{"compound": "HgP2", "space_group": "Pna21", "system": "+0.75% uniaxial strain along [001]", "method": "HSE06", "theoretical smallest direct gap [eV]": 2.067}
{"compound": "SnC2N2Se2", "space_group": "#2", "system": "at p = 3 GPa", "method": "DSH", "theoretical smallest direct gap [eV]": 3.161}
{"compound": "ordered Sn0.25Si0.25Ge0.5", "space_group": "#26", "method": "HSE06", "theoretical smallest direct gap [eV]": 0.344}
{"compound": "MgCdZnWO6", "space_group": "#146", "method": "DD-RSH-CAM", "theoretical smallest direct gap [eV]": 5.548}
{"compound": "cassiterite (SnO2)", "system": "(100) biaxial strain, ε = +1.5%", "method": "PBEsol", "theoretical smallest direct gap [eV]": 0.732, "lab value": "unstrained SnO2 (P42/mnm): band gap = 3.6 eV (bulk)"}
{"compound": "La4Se3O4", "space_group": "#38", "system": "(010) plane strained biaxially by -2.4%, remaining dimensions unchanged", "method": "LDA", "theoretical smallest direct gap [eV]": 1.065, "lab value": "unstrained La4Se3O4 (Amm2): band gap = 1.89 eV (diffuse reflectance)"}
{"compound": "Al3P2As", "space_group": "#44", "system": "(100) plane strained biaxially by +1.5%, remaining dimensions unchanged", "method": "B1WC", "theoretical smallest direct gap [eV]": 2.311}